Calculated properties

Task: estimate the DFT-r2SCAN result for NbAu2 in P6/mmm (at 600 K) (remark: These force constants put the top of the spectrum at 198 cm⁻¹, where frozen waves give 189, so the fit is doubtful).
Answer: cutoff frequency for 50% of the phonon heat transport 84 cm-1 and cutoff frequency for 90% of the phonon heat transport 150 cm-1

Q: What does DFT-r2SCAN give for Sc5AuAg4 in P4/mmm?
A: The density of electronic states g(E) within roughly 0.2 eV on either side of the Fermi level is 0.743 states/eV per atom, the VRH shear modulus G is 33.68 GPa, the modulus of elasticity (Hill average) is 90.14 GPa, the C11 is 116.9 GPa, the C12 is 83.01 GPa and the C13 is 78.28 GPa.

Task: estimate the TM result for ZnMoN2 in P63/mmc.
Answer: average volume per atom 9.8 Å³/atom

Task: estimate the DFT-r2SCAN result for Co2Ag2CuRu in C2/m.
Answer: formation energy per atom 0.37 eV/atom

Task: estimate the DFT-HSE06 result for the (001) surface of CuSnSbSe3 in P21/m (8.7 Å film) (remark: doubtful: it includes the strain energy of another functional's geometry).
Answer: γ_surf 0.07 J/m²

Q: What does DFT-r2SCAN give for Sc8CP3S4 in R-3m?
A: The calculated VBM–CBM gap is 0.00 eV.

Task: estimate the DFT-r2SCAN result for TaCoAl5 in P4/mmm.
Answer: EFG V_zz (Ta) -10.3 ×10²¹ V/m², Ta quadrupolar asymmetry parameter η_Q 0.00, absolute value of the nuclear quadrupole coupling constant of tantalum 787 MHz, highest-frequency Ta NQR line 169 MHz, EFG V_zz (Co) 2.94 ×10²¹ V/m² and Co quadrupolar asymmetry parameter η_Q 0.00

Task: estimate the DFT-r2SCAN result for K2Pb(BO3)2 in R-3m.
Answer: EFG V_zz (K) 1.71 ×10²¹ V/m², K quadrupolar asymmetry parameter η_Q 0.00, absolute value of the nuclear quadrupole coupling constant of potassium 2.49 MHz, highest-frequency K NQR line 1.24 MHz, EFG V_zz (Pb) 1.77 ×10²¹ V/m² and Pb quadrupolar asymmetry parameter η_Q 0.00

Q: What does DFT-r2SCAN give for Zr4AlC2Se in P-6m2?
A: The EFG V_zz (Se) is 8.52 ×10²¹ V/m² and the Se quadrupolar asymmetry parameter η_Q is 0.00.

Task: estimate the HSE06 + SOC result for electrons in Pt2Sc2O7 in Fd-3m.
Answer: Seebeck coefficient at 600 K and a carrier concentration of 1e+18 cm⁻³ -642 uV/K, Seebeck coefficient at 600 K and a carrier concentration of 1e+19 cm⁻³ -444 uV/K, Seebeck coefficient at 600 K and a carrier concentration of 1e+20 cm⁻³ -250 uV/K and Seebeck coefficient at 600 K and a carrier concentration of 1e+21 cm⁻³ -87 uV/K

Q: What does DFT-r2SCAN give for GdCr4Al8 in I4/mmm?
A: The EFG V_zz (Gd) is 9.75 ×10²¹ V/m², the Gd quadrupolar asymmetry parameter η_Q is 0.00, the absolute value of the nuclear quadrupole coupling constant of gadolinium is 299 MHz, the highest-frequency Gd NQR line is 150 MHz, the EFG V_zz (Cr) is -3.13 ×10²¹ V/m² and the Cr quadrupolar asymmetry parameter η_Q is 0.33.

Task: estimate the DFT-HSE06 result for Cs2HgSe2 in Pbam (on the r2SCAN+rVV10 structure).
Answer: calculated direct gap E_g^dir 2.89 eV
When it is measured, the optical gap is 2.9 eV (powder, diffuse reflectance onset).

Task: estimate the DFT-r2SCAN result for Li4SeO5 in C2/c.
Answer: hole effective mass along a direction 12° from [10−1] 1.4 m₀, hole effective mass along the b axis 4.6 m₀ and hole effective mass along a direction 19° from [101] 6.2 m₀

Q: What does DFT-r2SCAN give for Ba2CmTaO6 in R-3?
A: The Cm spin moment magnitude (with SOC) is 6.15 Bohr magnetons.

Q: What does DFT-r2SCAN give for Cu3TeSe2 in Imm2?
A: The shear modulus μ is 10 GPa and the Young's modulus E is 30 GPa.

Task: estimate the DFT-r2SCAN result for Ba2NdAlO5 in P21.
Answer: B_0 67 GPa

Task: estimate the DFT-r2SCAN result for Ti6WRh5 in Cmmm.
Answer: real part of the dielectric function at 633 nm 5.6 and ε_2 at 633 nm 30

Q: What does r2SCAN+rVV10 give for Sr3P4 (100) grown on Ba2ZrO4 (001)?
A: The shortest interatomic distance across the interface is 1.67 Å.

Task: estimate the DFT-r2SCAN result for SrSnSiO5 in C2/c (at 600 K).
Answer: force from third-order IFCs as % of that from second-order IFCs at classical thermal displacements 20, Γ_4ph as a percentage of Γ_total for heat-carrying phonons 21 and Wigner coherence term as a percentage of total κ_L 35

Task: estimate the DFT-HSE06 result for La2Au6Zn in P-3m1.
Answer: calculated VBM–CBM gap 0.00 eV

Task: estimate the DFT-r2SCAN result for KAg3Mn(CN)6 in P312.
Answer: average on-site force constant of K 38 N/m, average on-site force constant of Ag 127 N/m, average on-site force constant of Mn 108 N/m, average on-site force constant of C 685 N/m and average on-site force constant of N 643 N/m

Q: What does DFT-r2SCAN give for Mg2Ir5InSi2 in P4/mbm?
A: The unscreened Drude ħω_p is 4.42 eV, the minimum unscreened ħω_p over polarizations is 2.72 eV, the ħω of the lowest plasmon is 19.64 eV, the localized surface plasmon resonance quality factor −ε_1/ε_2 at 633 nm is 0.25 and the solar absorptance of an opaque sample is 40 %.

Q: What does DFT-r2SCAN give for Cs2Zn3O4 in Ibam?
A: The conduction-band density-of-states effective mass is 0.37 m₀, the effective density of states in the conduction band at 300 K is 5.7e+18 cm⁻³, the energy offset of the second conduction band from the first is 1.73 eV, the hole effective mass is 3.2 m₀, the DOS effective mass m*_DOS (holes) is 5.1 m₀ and the effective valence band density of states (300 K) is 2.9e+20 cm⁻³.

Task: estimate the r2SCAN+rVV10 result for C16H18O8Zn in C2.
Answer: m_e* along a 5.1 m₀ and m_e*[010] 7.9 m₀